DFT results

α-beryllium dichloride in No. 72 / GGA-PBEsol / volume: 25.9 Å³/atom; vs experimental value: volume 22.58 Å³/atom (diffraction)
Cd3In3P3Se2S in No. 8, external pressure of 0.5 GPa / r²SCAN / volume: 26.4 Å³/atom
BiRuF7 in Pnma / r2SCAN+rVV10 / volume: 13.3 Å³/atom
B1 terbium monotelluride / r2SCAN+rVV10 / volume: 29.0 Å³/atom; vs experimental value: volume 28.40 Å³/atom (diffraction)